First-principles data

DFT-LDA gives MgCuSn in F4̄3m, No. 216 a calculated bandgap of 0.00 eV.

r²SCAN gives Y₇Fe₁₄Co₈ in Fm3̄m, No. 225 a density of 6.77 g/cc, an E_coh of 4.63 eV/atom and a DOS(EF) of 0.603 per eV per atom.

r²SCAN predicts that Li₂CuP in P6₃/mmc, No. 194 has a net magnetic moment μ of 0.00 μB/atom.

Experimentally, In0.5Ga0.5N (alloy, wurtzite, P63mc) has a band gap of 1.75 eV (film, 295 K, optical absorption). HSE06@PBE predicts that InGaN₂ in P4̄m2, No. 115 has a calculated bandgap of 1.34 eV.

Experimentally, AgBiS2 (phase not stated) has a band gap of 0.9 eV (reflectivity). HSEsol gives AgBiS2 in R-3m a calculated bandgap of 0.96 eV.

PET-OMAD-S+D3(BJ) (machine-learned potential) predicts that CdZnCl₄ in C2/m, No. 12 has a bulk modulus B0 of 28 GPa.

r²SCAN+rVV10 gives RbIrTaO₆ in Imm2, No. 44 a density of 6.80 g/cc, an energy relative to the most stable decomposition products of 27 meV per atom and an E_coh of 5.68 eV/atom.

r²SCAN gives MnRuIr in P4/mmm an E_f of -0.23 eV/atom.

GGA-PBEsol predicts that ScInN₂ in R3m, No. 160 (remark: without LO-TO splitting) has a highest phonon wavenumber at q = 0 (without LO–TO splitting) of 587 cm^-1.

r²SCAN+rVV10 gives RbCuZrS₃ in P2₁/m, No. 11 an E_f of -1.49 eV/atom.

DFT-LDA gives a sheet of 2H-NbSe₂ (2 ML) a cleaving energy of 0.37 J m⁻².

Experiment gives PuNi (Cmcm) a density of 12.9 g/cm³ (TlI type, X-ray). r²SCAN predicts that PuNi in Cmcm, No. 63 has a density of 12.82 g/cc, an energy relative to the most stable decomposition products of 29 meV per atom and an E_coh of 4.15 eV/atom.

r²SCAN predicts that AlB₂N₃ in I4̄m2, No. 119 has a mean atomic volume of 7.3 Å3/atom.

GGA-PBE gives Ta₂AsP(010) surface in Imm2, No. 44 (t_film = 8.5 Å) a N(E) within ~0.2 eV of EF of 0.652 states/eV per atom.

r²SCAN gives MoTcFeB₂ in Cmmm, No. 65 a density of 8.74 g/cc, an E_coh of 6.19 eV/atom and a DOS(EF) of 0.377 per eV per atom.

r²SCAN predicts that hexagonal La2O3 in P-3m1 (-4.5% biaxial strain in the (11-20) plane) (remark: doubtful) has a hole eff. mass (directional harmonic avg.) of 1.592 m_e.

PBE+U gives Ca₂Co₃Fe₂O₁₀ in P1, No. 1 a density of 4.42 g/cc.

GGA-PBE gives Li₈MgGe in R3̄m, No. 166 (spin-restricted) a mean atomic volume of 17.7 Å3/atom.

PET-OMAD-S (machine-learned potential) predicts that Te3MoO12 in R-3 has a softest optical mode frequency at q = 0 (negative if unstable) of 92.42 cm^-1.

HSE gives Hg₄SiS₆ in Cc, No. 9 a calculated bandgap of 1.32 eV.

GGA-PBEsol gives Ti2HfCN2 in I4mm a softest optical mode frequency at q = 0 (negative if unstable) of 166.8 cm^-1, a phonon-limited in-plane resistivity ρab at 300 K of 15.41 micro-ohm cm, a phonon-limited resistivity along the c axis at 300 K of 29.19 micro-ohm cm, an e-ph coupling constant of 0.488 and an electron mean free path λ (300 K) of 5.918 nm.

PBE+D3(BJ) predicts that Janus PtSeS has a N(E) within ~0.4 eV of EF of 0.183 states/eV per atom.

r²SCAN predicts that La2MnSi2H2 in Cmcm has a density of 5.25 g/cc, an energy relative to the most stable decomposition products of 6 meV per atom, an E_coh of 4.33 eV/atom and a DOS(EF) of 0.14 per eV per atom.

r²SCAN predicts that Y₂NiAu in Amm2, No. 38 has a net magnetic moment μ of 0.00 μB/atom.